DFT results

CaZnC2O6 (space group R-3, No. 148) | PET-OMAD-S (machine-learned potential) | αV/3 (300 K): 6.939 10⁻⁶/K | Grüneisen constant γ at room temperature: 0.765 | Cp at room temperature: 161.3 J/(mol K) | S_298.15: 177.6 J/(mol K)
hcp Y (space group P63/mmc), at 1 GPa | GGA-PBEsol | minimum optical phonon frequency ω_min at the Γ point (imaginary modes negative): 89.12 1/cm | αV/3 (300 K): 6.194 10⁻⁶/K | Grüneisen constant γ at room temperature: 0.597 | Cp at room temperature: 25.68 J/(mol K) | S_298.15: 44.11 J/(mol K); vs expt.: Y (P63/mmc) at ambient pressure: linear thermal expansion coefficient 10.8 10⁻⁶/K (mean coefficient), Grüneisen parameter 1, heat capacity 26.5 J/(mol K) (298.15 K, evaluated compilation); Y (α, P63/mmc) at ambient pressure: standard entropy 44.4 J/(mol K) (298 K)
HT-LiCoO2 | PET-OMAD-S (machine-learned potential) | S_298.15: 53.08 J/(mol K); vs expt.: standard entropy 52.44 J/(mol K) (298.15 K, adiabatic calorimetry)
BaMg2Sb2 (space group P-3m1, No. 164) | GGA-PBEsol | S_298.15: 195.05 J/(mol K)
AlB2-type NbB2 | PET-OMAD-S (machine-learned potential) | minimum optical phonon frequency ω_min at the Γ point (imaginary modes negative): 402.6 1/cm | αV/3 (300 K): 8.317 10⁻⁶/K | CTE perpendicular to c at room temperature: -4.090 10⁻⁶/K | linear thermal expansivity along c at room temperature: 33.13 10⁻⁶/K | Grüneisen constant γ at room temperature: 2.062 | Cp at room temperature: 50.70 J/(mol K); vs expt.: linear thermal expansion coefficient 8 10⁻⁶/K, linear thermal expansion coefficient 5.51 10⁻⁶/K (polycrystal, in the basal plane, 298 to 1023 K, high-temperature X-ray diffraction), linear thermal expansion coefficient 8.4 10⁻⁶/K (along c), heat capacity 48 J/(mol K) (hexagonal)
K5Sr2P3 (space group P63mc, No. 186) | a learned potential, quasi-harmonic to first order, at constant pressure, on a structure that the potential relaxed and DFT didn't | heat capacity at constant pressure at 300 K by a learned potential: 247 J/(mol K)
NbBeB (space group I41md) | PBEsol, harmonic | ratio of upper to lower edge frequency of the lowest phonon band gap (PBEsol, 1 if no gap): 1.65 | ZPE (PBEsol): 91.3 meV/atom | phonon entropy at 298 K calculated with the PBEsol functional: 36.9 J/(mol K)
OsO2 (space group P42/mnm) | GGA-PBEsol | minimum optical phonon frequency ω_min at the Γ point (imaginary modes negative): 153.2 1/cm | αV/3 (300 K): 2.349 10⁻⁶/K | Grüneisen constant γ at room temperature: 0.757 | Cp at room temperature: 54.63 J/(mol K) | S_298.15: 52.17 J/(mol K); vs expt.: linear thermal expansion coefficient 2.1 10⁻⁶/K (rutile, in the basal plane, 298 K), heat capacity 57.09 J/(mol K) (tetragonal, 298 K), standard entropy 51.882 J/(mol K) (298 K)
Co3V2O10 (space group R-3m), double counting: following, kelvin: 600 | PBEsol+DMFT at 600 K | smaller of the magnetic-ion shares of the valence and conduction band edge states in DMFT, taken as 0 when no gap exists or a wide band sets it: 0.0 % | electronic heat capacity coefficient by DMFT: 46 mJ/(mol K²)
GaNbO4 (space group P2/c, No. 13) | PBEsol, quasi-harmonic to first order, at constant pressure | molar heat capacity Cp at room temperature using the PBEsol functional: 113.4 J/(mol K)
K2LiVF6 (space group Fm-3m, No. 225) | harmonic phonons (r²SCAN+U, with PBE+U's Born charges) | upper limit over lower limit of the lowest-frequency gap in the r2SCAN+U phonon spectrum (set to 1 without a gap): 1.07 | phonon zero-point energy EZP from r2SCAN with a Hubbard U correction: 46.3 meV/atom | S_vib (298 K, r2SCAN+U): 259 J/(mol K) | vibrational heat capacity Cv at 298 K from r2SCAN+U harmonic phonons: 217 J/(mol K)
YZn4Al4P8 (space group P-3m1, No. 164) | r²SCAN, quasi-harmonic to first order, at constant pressure, with the electrons' part, if any | Cp(300 K) from r2SCAN: 372 J/(mol K)
HoPd4Au2Hg (space group I4/mmm, No. 139) | PBEsol, harmonic | ratio of upper to lower edge frequency of the lowest phonon band gap (PBEsol, 1 if no gap): 1 | ZPE (PBEsol): 21.1 meV/atom | phonon entropy at 298 K calculated with the PBEsol functional: 335.2 J/(mol K) | harmonic Cv(298 K) from PBEsol: 194.4 J/(mol K)
fluorite-type ScH2 (space group Fm-3m, No. 225) | r²SCAN, harmonic | high-to-low edge ratio of the lowest-lying vibrational band gap at the r2SCAN level (1 if no gap opens): 3.05 | ZPVE (r²SCAN): 150.9 meV/atom | S_vib(298 K, r2SCAN): 27.9 J/(mol K)
NaAuF4 (space group I4/mcm, No. 140), element: Na | a learned potential, harmonic, on a structure that the potential relaxed and DFT didn't | first phononic band gap edge ratio from a machine-learned interatomic potential (upper/lower, 1 when there is no gap): 1.91 | zero-point energy from a machine-learned potential: 49.7 meV/atom | MLIP vibrational entropy S_vib at 298 K: 164.4 J/(mol K) | average vibrational frequency of Na from a machine-learning potential: 164 1/cm | single-axis rms vibrational amplitude of sodium at 298 K with a machine learning interatomic potential: 0.130 Å
NaN3 (space group I4/mcm, No. 140), element: Na | PBEsol, harmonic | ratio of upper to lower edge frequency of the lowest phonon band gap (PBEsol, 1 if no gap): 2.26 | ZPE (PBEsol): 93.5 meV/atom | phonon entropy at 298 K calculated with the PBEsol functional: 95.6 J/(mol K) | PBEsol sodium phonon band center: 139 1/cm | PBEsol average force constant of sodium: 29 N/m | Na RMS thermal displacement per Cartesian direction at 0 K from PBEsol: 0.0763 Å; vs expt.: NaN3 (R-3m): standard entropy 96.9 J/(mol K) (298.15 K)
ScIr3B (space group Pm-3m), element: Ir | PBEsol, harmonic, at constant volume | harmonic Cv(298 K) from PBEsol: 105.5 J/(mol K)
SrIr2 (space group Fd-3m) | GGA-PBEsol | minimum optical phonon frequency ω_min at the Γ point (imaginary modes negative): 32.70 1/cm | αV/3 (300 K): 12.91 10⁻⁶/K | Grüneisen constant γ at room temperature: 2.898 | Cp at room temperature: 77.37 J/(mol K) | S_298.15: 130.98 J/(mol K)
NbBe2 (space group Fd-3m, No. 227) | PBEsol, quasi-harmonic to first order, at constant pressure | molar heat capacity Cp at room temperature using the PBEsol functional: 59.7 J/(mol K)
TiNbC2 (space group P4/mmm, No. 123) | PET-OMAD-S (machine-learned potential) | minimum optical phonon frequency ω_min at the Γ point (imaginary modes negative): 248.6 1/cm | αV/3 (300 K): 7.295 10⁻⁶/K | CTE perpendicular to c at room temperature: 7.536 10⁻⁶/K | linear thermal expansivity along c at room temperature: 6.812 10⁻⁶/K | Grüneisen constant γ at room temperature: 1.968 | Cp at room temperature: 72.92 J/(mol K)
MnP-type PtGe (space group Pnma, No. 62) | GGA-PBEsol | minimum optical phonon frequency ω_min at the Γ point (imaginary modes negative): 48.17 1/cm | αV/3 (300 K): 10.44 10⁻⁶/K | Grüneisen constant γ at room temperature: 2.133 | Cp at room temperature: 49.04 J/(mol K) | S_298.15: 76.16 J/(mol K)
MgCdTe2 (space group P-4m2) | GGA-PBEsol | Grüneisen constant γ at room temperature: 0.414 | Cp at room temperature: 95.80 J/(mol K) | S_298.15: 172.80 J/(mol K)
matlockite-type BaFCl (space group P4/nmm, No. 129) | PET-OMAD-S (machine-learned potential) | S_298.15: 108.99 J/(mol K)
Al (space group Fm-3m), at 5 GPa | GGA-PBEsol | αV/3 (300 K): 14.59 10⁻⁶/K | Grüneisen constant γ at room temperature: 1.871 | Cp at room temperature: 23.07 J/(mol K) | S_298.15: 24.49 J/(mol K); vs expt.: Al (Fm-3m) at ambient pressure: linear thermal expansion coefficient 23.1 10⁻⁶/K (wrought), Grüneisen parameter 2.17 (293 K, from expansion), standard entropy 28.33 J/(mol K) (298.15 K); Al (face-centered cubic, Fm-3m) at ambient pressure: heat capacity 5.82 cal/(mol K)
Zr3TaC4 (space group Pm-3m, No. 221) | GGA-PBEsol | αV/3 (300 K): 5.874 10⁻⁶/K | Grüneisen constant γ at room temperature: 1.806 | Cp at room temperature: 152.16 J/(mol K) | S_298.15: 141.28 J/(mol K)
LiIr (space group P-6m2) | PET-OMAD-S (machine-learned potential) | S_298.15: 55.76 J/(mol K)
Tl2PtBr4 (space group P4/mmm) | a learned potential, harmonic, on a structure that the potential relaxed and DFT didn't | first phononic band gap edge ratio from a machine-learned interatomic potential (upper/lower, 1 when there is no gap): 1.16 | zero-point energy from a machine-learned potential: 17.8 meV/atom | MLIP vibrational entropy S_vib at 298 K: 354.2 J/(mol K)
TmRh4B4 (space group P42/nmc, No. 137) | r²SCAN, quasi-harmonic to first order, at constant pressure, with the electrons' part, if any | Cp(300 K) from r2SCAN: 190.8 J/(mol K)
ScMoC2 (space group P63/mmc, No. 194) | PET-OMAD, harmonic (on a structure that the potential relaxed and DFT didn't) | first phononic band gap edge ratio from a machine-learned interatomic potential (upper/lower, 1 when there is no gap): 1.32 | zero-point energy from a machine-learned potential: 78.6 meV/atom | MLIP vibrational entropy S_vib at 298 K: 56.4 J/(mol K) | harmonic heat capacity at 298 K by a learned potential: 70.4 J/(mol K)
cubic perovskite SrCrO3, double counting: following, kelvin: 600 | PBEsol+DMFT at 600 K | smaller of the magnetic-ion shares of the valence and conduction band edge states in DMFT, taken as 0 when no gap exists or a wide band sets it: 0.0 % | electronic heat capacity coefficient by DMFT: 25.5 mJ/(mol K²)
hexagonal diamond Si | PET-OMAD-S (machine-learned potential) | minimum optical phonon frequency ω_min at the Γ point (imaginary modes negative): 84.35 1/cm | αV/3 (300 K): 3.404 10⁻⁶/K | CTE perpendicular to c at room temperature: 7.657 10⁻⁶/K | linear thermal expansivity along c at room temperature: -5.101 10⁻⁶/K | Grüneisen constant γ at room temperature: 0.530 | Cp at room temperature: 20.16 J/(mol K); vs expt.: Si (Fd-3m): Grüneisen parameter 0.44 (single crystal, 300 K), heat capacity 20 J/(mol K) (300 K); Si (diamond cubic, Fd-3m): linear thermal expansion coefficient 2.5 10⁻⁶/K (298 K); Si (diamond structure, Fd-3m): linear thermal expansion coefficient 2.6 10⁻⁶/K (298 K); Si (diamond, Fd-3m): linear thermal expansion coefficient 2.56 10⁻⁶/K
ZrRuH (space group P4/mmm, No. 123), element: H | PET-MAD, harmonic (on a structure that the potential relaxed and DFT didn't) | first phononic band gap edge ratio from a machine-learned interatomic potential (upper/lower, 1 when there is no gap): 3.13 | zero-point energy from a machine-learned potential: 83.5 meV/atom | MLIP vibrational entropy S_vib at 298 K: 67.5 J/(mol K) | harmonic heat capacity at 298 K by a learned potential: 52.8 J/(mol K) | average vibrational frequency of H from a machine-learning potential: 1021 1/cm | single-axis rms vibrational amplitude of hydrogen at 298 K with a machine learning interatomic potential: 0.142 Å